Measurements on Zn2SiO4 (Pnma, 28 atoms per cell, synchrotron powder XRD) yield a cell volume of 348 Å³.
By experiment, one obtains for Rh3V (L1_2, Pm-3m, 4 atoms per cell) a cell volume of 54.66 Å³.
Measurements on Ag3CuS2 (jalpaite, I41/amd, 48 atoms per cell) yield a cell volume of 875.2 Å³.
Measurements on HoPd2Pb (Fm-3m, 16 atoms per cell, powder X-ray diffraction) yield a cell volume of 307.5 Å³.